{"compound": "tetradymite-type Sb₂SeTe₂", "method": "HSE06+D3(BJ)", "remark": "doubtful: the gap is so narrow that the bands may be crossed or inverted", "calculated electronic band gap [eV]": 0.05, "measured": "band gap = 0.34 eV (296 K, optical transmission)"}
{"compound": "TiCo₄Si₂", "space_group": "P4₂/mnm, tetragonal", "method": "r2SCAN", "calculated electronic band gap [eV]": 0.00}